With r2SCAN meta-GGA, we obtain for PtSe2 [Cmcm] a reflectance (450 nm) of 60 %, a reflectance (550 nm) of 61 %, a reflectance (633 nm) of 63 % and a reflectance (650 nm) of 63 %.

With DFT-LDA, we obtain for the (100) surface of Sn5SSe4 [I4/mmm] (8.4 Å film) a surface ionization energy of 4.79 eV.

With r2SCAN+U shifted to the HSE06 gap, we obtain for TlIn2UI6 [R3] an onset of direct absorption at 1 per μm of 2.82 eV, a calculated onset above band gap of 0.14 eV, an onset of direct absorption at 10 per μm of 3.03 eV, a direct absorption at 589 nm of 0.00 per μm and an efficiency of an ideal solar cell 0.5 μm thick by direct absorption of 6.2 %.

Calculations on D022 NbPd3 [I4/mmm] (-0.5% biaxial strain in the (110) plane) with r2SCAN meta-GGA yield a lattice constant a of 3.899 Å, a lattice constant c of 7.987 Å, a density of 11.27 g/cm³, a mean distance to the nearest neighbour of 2.744 Å, a shortest distance from Nb to its first shell of neighbours of 2.744 Å and a longest distance from Nb to its first shell of neighbours of 2.791 Å. As measured, unstrained NbPd3 (I4/mmm) has a = 3.895, c = 7.913 Å (diffraction).

Calculations on Y4RuZn3 [P4/mmm] with r2SCAN meta-GGA yield a bulk modulus of 74 GPa.

Calculations on Ba3SrF8 [I4/mmm] with r2SCAN meta-GGA (remark: without LO-TO splitting) yield a highest zone-center phonon of 327 cm-1.

Calculations on TaPtCu [P-6m2] with r2SCAN meta-GGA yield a mean Bader basin volume (Ta) of 13.4 Å³, a mean Bader basin volume (Pt) of 18.8 Å³ and a mean Bader basin volume (Cu) of 12.1 Å³.

With r2SCAN meta-GGA, we obtain for GSO (Gd2SiO5) (calculated at 300 K) a cubic forces at classical thermal displacements percent of harmonic of 13, a four phonon percent of heat carrying phonons scattering of 16 and a tunnelling percent of conductivity of 30.

Calculations on Zn2CoTa2O8 [C2/c] with r2SCAN+U yield an electron mass (at 24° from [101]) of 2.7 m_e, an electron mass (at 35° from [10−1]) of 4.0 m_e and an electron mass (along b) of 10 m_e.

Calculations on Ti [P6/mmm] with r2SCAN meta-GGA yield a volume of 17.1 Å³/atom. Measurements on Ti (P63/mmc) find a volume of 17.64 Å³/atom (diffraction).

With r2SCAN meta-GGA, we obtain for LaFeGe3 [Cmmm] an electrons per atom (filled shells, Ge 4s) of 1.4, a band centre from the Fermi level (filled shells, Ge 4s) of -8.64 eV, an electrons per atom (filled shells, Ge 4p) of 2.8 and a band centre from the Fermi level (filled shells, Ge 4p) of -2.98 eV.

With r2SCAN+U, we obtain for Sr2FeNbO6 [P4/mmm] a mean Bader charge (Sr) of 1.64 e, a mean Bader charge (Fe) of 1.93 e, a mean Bader charge (Nb) of 2.84 e and a mean Bader charge (O) of -1.34 e.

Calculations on Cu15Si4-type Li15Ge4 with r2SCAN meta-GGA yield a formation energy of -0.36 eV/atom.

Calculations on AgSbH2F8 [P-1] with r2SCAN+rVV10 yield an electrons per atom (filled shells, H 1s) of 0.2, a band centre from the valence band top (filled shells, H 1s) of -7.45 eV, an electrons per atom (filled shells, F 2p) of 5.6 and a band centre from the valence band top (filled shells, F 2p) of -4.12 eV.

Calculations on Mg3Y4Ga [P4/mmm] with DFT (PBEsol) yield a reflectance at 589 nm of 55.63 %, a refractive index at 589 nm of 2.652, an extinction coefficient at 589 nm of 3.251, a refractive index at 193 nm of 0.815 and an extinction coefficient at 193 nm of 2.153.

With r2SCAN+U, we obtain for BaZnCoF6 [C2/c] a mean Bader basin volume (Ba) of 26.1 Å³, a mean Bader basin volume (Zn) of 8.6 Å³, a mean Bader basin volume (Co) of 9.3 Å³ and a mean Bader basin volume (F) of 15.7 Å³.